First-principles data

PdSe (space group P42/mbc), F on Se's site, site 8g at 0.4 0.9 0.25 by r²SCAN with HSE06 band edges (remark: further charges may be stable) → (1+/0) charge transition level above the VBM 0.91 eV, (1+/0) charge transition level below the CBM 0.01 eV
lead fluoride (space group Fm-3m) by LDA → V/N 16 A^3/atom [lab value: volume = 18.02 Å³/atom (diffraction)]
LuSc2InN (space group P4/mmm) by PBEsol → lowest q = 0 optical phonon frequency ν_opt (minus sign if imaginary) 116.2 cm⁻¹, ρab (phonon-limited, 300 K) 20.79 μΩ·cm, phonon-limited electrical resistivity ρc at room temperature 20.33 μΩ·cm, total EPC strength λ 0.172, electronic mean free path at room temperature 10.45 nm
AgPd2(PO4)2 (space group Fddd), at 300 K by r²SCAN → lattice thermal conductivity κL 5.5 W m⁻¹ K⁻¹, monoisotopic lattice thermal conductivity 5.5 W m⁻¹ K⁻¹, phonon thermal conductivity for a grain size of 100 nm 3.4 W m⁻¹ K⁻¹, lattice component of thermal diffusivity 2.3 mm²/s, volumetric heat capacity at constant volume 2.41 MJ/(m³ K), heat-capacity-weighted mean anharmonic linewidth relative to frequency (%) 1.6
GaB2As2Sb (space group P3m1) by r²SCAN → lowest q = 0 optical phonon frequency ν_opt (minus sign if imaginary) 70.44 cm⁻¹, average κL at room temperature 51.16 W m⁻¹ K⁻¹, phonon thermal conductivity κph in the plane normal to c at room temperature 58.34 W m⁻¹ K⁻¹, c-axis phonon thermal conductivity κph at room temperature 36.80 W m⁻¹ K⁻¹, isotopically pure lattice thermal conductivity κ_pure at room temperature, averaged over x, y and z 53.74 W m⁻¹ K⁻¹
RbAg2H2F (space group I4/mmm) by SevenNet-l3i5 (machine-learned potential) → lowest q = 0 optical phonon frequency ν_opt (minus sign if imaginary) -594.0 cm⁻¹
Na2InCl5 (space group Cmcm) by r²SCAN+rVV10 → density-of-states mass of conduction electrons 0.66 m0, conduction band effective density of states Nc at room temperature 1.4e+19 cm^-3, spacing of the two lowest CBs 0.35 eV, hole effective mass mp* 1.5 m0, valence-band density-of-states effective mass 4.5 m0, Nv at room temperature 2.4e+20 cm^-3
BeZn3SSe3 (space group P3m1) by DD-RSH-CAM → computed bandgap 3.5 eV